Q: What does DFT-r2SCAN give for rhombohedral cesium hexachloroantimonate(V) (CsSbCl₆) in No. 148?
A: The a is 9.739 Å, the unit cell dimension c is 8.999 Å, the D_calc is 3.150 g/cm3 and the average nearest-neighbor distance is 2.553 Å.

Task: estimate the DFT-r2SCAN result for half-Heusler DyNiSb.
Answer: a 6.311 Å
In experiments on DyNiSb (F-43m), a = 6.298 Å (MgAgAs type (half-Heusler)).

Task: estimate the DFT-r2SCAN result for tetragonal Pd₂Co₃Pt₂Ni in No. 119.
Answer: a 3.807 Å, unit cell dimension c 14.61 Å, D_calc 13.16 g/cm3, average nearest-neighbor distance 2.633 Å, d_min(Ni–first shell) 2.630 Å and longest Ni–neighbour distance in the first coordination sphere 2.692 Å

Q: What does DFT-PBEsol give for orthorhombic copper(I) gallium oxide (CuGaO₂) in No. 33?
A: The a is 5.338 Å, the b is 6.444 Å, the unit cell dimension c is 5.423 Å, the D_calc is 5.884 g/cm3 and the average nearest-neighbor distance is 1.877 Å.
As measured, it has a = 5.46, b = 6.61, c = 5.274 Å (293 K, synchrotron powder X-ray diffraction, on the paper's own axes). As measured, CuGaO2 (R-3m) has a density of 6.034 g/cm³ (X-ray).

Q: What does DFT-HSE06 give for trigonal Cs₂NiTeO₆ in No. 164 (at a pressure of 8 GPa)?
A: The a is 6.029 Å, the unit cell dimension c is 4.963 Å, the D_calc is 5.825 g/cm3, the average nearest-neighbor distance is 2.112 Å, the d_min(Ni–first shell) is 1.877 Å and the longest Ni–neighbour distance in the first coordination sphere is 1.877 Å.

Task: estimate the DFT-r2SCAN result for trigonal Mg₃ZnAl₃Ge₂ in No. 157.
Answer: a 6.726 Å and unit cell dimension c 4.101 Å

Task: estimate the DFT-HSE06 result for layered perovskite SRO214.
Answer: a 3.873 Å and unit cell dimension c 12.709 Å
Measurements on it find a = 3.87, c = 12.74 Å (K2NiF4 type).

Task: estimate the MS2 result for hcp rhenium in No. 194.
Answer: a 2.745 Å and unit cell dimension c 4.432 Å
In experiments on it, a = 2.76, c = 4.45 Å.

Task: estimate the DFT-r2SCAN result for a gallium-for-aluminum substitution (GaAl) in tetragonal Ta₂Co₂Al in No. 127 (substitution level 1/6).
Answer: a 6.815 Å, unit cell dimension c 3.064 Å, ⟨dNN⟩ (dopant site, 14-fold coordination) 2.896 Å and relative change in mean atomic volume -0.078 %

Q: What does DFT-r2SCAN give for tetragonal PtAuSn₄ in No. 123?
A: The a is 4.662 Å, the unit cell dimension c is 6.638 Å, the D_calc is 9.980 g/cm3, the average nearest-neighbor distance is 2.841 Å and the closest atom–atom distance is 2.831 Å.

Task: estimate the DFT-r2SCAN result for tetragonal Y₄RuNi₃ in No. 139.
Answer: a 4.771 Å, unit cell dimension c 27.05 Å, D_calc 6.826 g/cm3 and average nearest-neighbor distance 2.915 Å

Q: What does r2SCAN+D3(BJ) give for an arsenic-for-antimony substitution (AsSb) in rhombohedral Sb₂STe₂ in No. 166 (substitution level 1/14)?
A: The a is 4.137 Å, the unit cell dimension c is 29.93 Å, the ⟨dNN⟩ (dopant site, 6-fold coordination) is 2.883 Å and the relative change in mean atomic volume is -0.724 %.

Task: estimate the DFT-r2SCAN result for Pb substituting for Nb in C15 NbCr2 in Fd-3m (1 in 8).
Answer: a 6.928 Å, ⟨dNN⟩ (dopant site, 16-fold coordination) 2.908 Å and relative change in mean atomic volume 0.614 %

Q: What does revPBE give for CsCl-type caesium iodide?
A: The a is 4.827 Å.
In the lab, it shows a = 4.567 Å (CsCl type, powder, 300 K, X-ray diffraction).

Task: estimate the LAK result for hexagonal Hg₃AsS₄Br in No. 186.
Answer: a 7.651 Å and unit cell dimension c 9.714 Å
Experiment gives it a = 7.43, c = 9.364 Å (hexagonal).

Task: estimate the DFT-r2SCAN result for trigonal B₃GaN₄ in No. 156.
Answer: a 2.707 Å, unit cell dimension c 9.049 Å, D_calc 4.574 g/cm3 and average nearest-neighbor distance 1.583 Å

Task: estimate the DFT-r2SCAN result for orthorhombic ZrPtGe in No. 62 ((001) in-plane biaxial strain of +1%).
Answer: a 6.761 Å, b 4.028 Å, unit cell dimension c 7.642 Å, D_calc 11.46 g/cm3, average nearest-neighbor distance 2.618 Å and d_min(Ge–first shell) 2.530 Å
Measurements on ZrPtGe (Pnma) find a = 6.658, b = 3.975, c = 7.665 Å (powder XRD, on the paper's own axes).

Q: What does LAK give for tetragonal tetraberyllium boride (Be₄B) in No. 129?
A: The a is 3.349 Å and the unit cell dimension c is 7.003 Å.
When Be4B (P4/nmm) is measured, a = 3.369, c = 7.05 Å (diffraction).

Task: estimate the DFT-r2SCAN result for tetragonal Mg₂CuInS₄ in No. 121.
Answer: a 5.610 Å and unit cell dimension c 11.15 Å

Q: What does DFT-r2SCAN give for tetragonal PdAu₂Zn₅ in No. 139 (at a pressure of 12 GPa)?
A: The a is 4.127 Å, the unit cell dimension c is 12.95 Å, the D_calc is 12.46 g/cm3, the average nearest-neighbor distance is 2.593 Å, the d_min(Zn–first shell) is 2.576 Å and the longest Zn–neighbour distance in the first coordination sphere is 2.918 Å.

Q: What does DFT-HSE06 give for TlHBr2 in I4/mcm?
A: The a is 7.501 Å, the unit cell dimension c is 8.382 Å, the D_calc is 5.144 g/cm3, the average nearest-neighbor distance is 2.152 Å and the closest atom–atom distance is 1.699 Å.

Q: What does DFT-r2SCAN give for triclinic Sr₂Ni in No. 2?
A: The a is 4.169 Å, the b is 6.954 Å, the unit cell dimension c is 8.199 Å, the D_calc is 3.442 g/cm3, the average nearest-neighbor distance is 2.743 Å and the mean interatomic distance between strontium and its 3 nearest neighbouring atoms is 3.107 Å.

Q: What does DFT-PBEsol give for α-B in R-3m?
A: The a is 4.873 Å and the unit cell dimension c is 12.49 Å.
Experiment gives B (R-3m) a = 4.908, c = 12.567 Å (α-rhombohedral, hexagonal cell).

Q: What does revPBE+D3 give for B1 potassium fluoride?
A: The a is 5.410 Å.
Measurements on it find a = 5.351 Å (rock salt).